With r2SCAN, we obtain for LaY$_5$S$_6$ (#12) a per-atom electron population of the occupied La(5d) states of 2.3, a per-atom electron population of the occupied La(4f) states of 0.2, an occupied La 4f band center relative to the Fermi level of -2.58 eV, a per-atom electron population of the occupied Y(4d) states of 2.1, a per-atom electron population of the occupied S(3p) states of 4.6 and an occupied S 3p band center relative to the Fermi level of -5.41 eV.
With HSE06, we obtain for InAl2GaAs2Sb2 (Pm) (-1.5% biaxial strain in the (010) plane) a cell volume per atom of 26.8 Å3/atom.
Experiment gives UPtSi (alloy, Imma) an ordered moment of 1.3 μB (for U, 1.5 K, neutron powder diffraction). Calculations on UPtSi (#12) with r2SCAN yield a maximum local magnetic moment of 2.21 μ_B, a magnetic polarization J of 0.00 T, a Fermi-level spin polarization magnitude of 0.00 % and an energy of the lowest non-ferromagnetic order relative to the ferromagnetic state of -18 meV per magnetic atom.
Calculations on SnGe$_2$Si (#122) with r2SCAN shifted to the HSE06 gap yield a calculated optical absorption onset relative to E$_g$ of 0.24 eV, a direct absorption onset at α = 10 μm⁻¹ of 2.03 eV, an absorption coefficient at 589 nm from direct transitions of 17 per μm and an ideal solar cell efficiency for a 0.5 μm thick absorber with direct absorption only of 24.2 %.